HfTiCr2Ge2 (P-62m) was studied in DFT-r2SCAN, where its largest atomic magnetic moment equals 2.41 μB, its magnetic polarization J equals 0.46 T, its absolute value of the spin polarization at E_F equals 18 % and its energy of the lowest non-ferromagnetic order relative to the ferromagnetic state equals 92 meV per magnetic atom.
PtNi2Fe4 (Cmmm, orthorhombic) was studied in DFT-r2SCAN, where its largest atomic magnetic moment equals 3.19 μB, its magnetic polarization J equals 1.85 T, its absolute value of the spin polarization at E_F equals 58 % and its energy of the lowest non-ferromagnetic order relative to the ferromagnetic state equals 12 meV per magnetic atom.
Mn3NbTi3 (P-6m2, hexagonal) was studied in DFT-r2SCAN, where its largest atomic magnetic moment equals 2.77 μB, its magnetic polarization J equals 0.16 T, its absolute value of the spin polarization at E_F equals 3 % and its energy of the lowest non-ferromagnetic order relative to the ferromagnetic state equals -174 meV per magnetic atom.
inverse trirutile WV2O6 was studied in DFT-r2SCAN, where its largest atomic magnetic moment equals 1.42 μB, its magnetic polarization J equals 0.00 T and its energy of the lowest non-ferromagnetic order relative to the ferromagnetic state equals -25 meV per magnetic atom. Measurements on it find an ordered moment of 0.9 μB (for V, neutron powder diffraction).